DFT results

Calculations on tetragonal Al2BP3 (No. 119) with optB86b-vdW yield a calculated minimum direct band gap of 1.016 eV.
Calculations on the (1 1 0) surface of monoclinic Na2PS3 (No. 12) (film thickness 11.1 Å) with LDA yield a calculated minimum direct band gap of 3.097 eV.
With HSE06@PBE, we obtain for orthorhombic Ga2InN3 (No. 36) a calculated minimum direct band gap of 2.159 eV.
With PBEsol, we obtain for MgZnO2 (R3m) (+2.25% uniaxial strain along [11-20]) a calculated minimum direct band gap of 1.569 eV. As measured, MgZnO2 (alloy, P63mc) has a band gap of 4.5 eV (film).
Calculations on orthorhombic Sn2GeSiO8 (No. 44) ((001)-plane biaxial strain: -2.4%) with PBE yield a calculated minimum direct band gap of 1.541 eV.
Calculations on a nanosheet of SnSb2Te4 (untwisted bilayer, Te over a subsurface Te site of the other layer) with rev-vdW-DF2 yield a calculated minimum direct band gap of 0.342 eV.
With PBEsol, we obtain for 6H-SiC (No. 186) (+3% strain applied along the [0001] axis) a calculated minimum direct band gap of 2.974 eV. Measurements on unstrained SiC (3C, F-43m) find a smallest direct gap of 6.0 eV (298 K).
Calculations on galena (PbS) with GW (G0W0@PBEsol) yield a calculated minimum direct band gap of 0.608 eV. As measured, it has a smallest direct gap of 0.41 eV (rocksalt, 300 K).
With PBEsol, we obtain for the (11-20) surface of rhombohedral AlGaNAs (No. 160) (film thickness 3.5 Å) a calculated minimum direct band gap of 2.176 eV.
Calculations on trigonal AlGa2P3 (No. 156) with HSE06@PBE yield a calculated minimum direct band gap of 2.328 eV.
With PBEsol, we obtain for the (1 0 0) surface of tetragonal LaOCl (film thickness 4.1 Å) a calculated minimum direct band gap of 4.795 eV.
Calculations on beta-cristobalite SiO2 (No. 122) with LDA yield a calculated minimum direct band gap of 5.609 eV. Experiment gives SiO2 (P42/mnm) an optical gap of 8.75 eV (single crystal, 290 K, optical absorption threshold).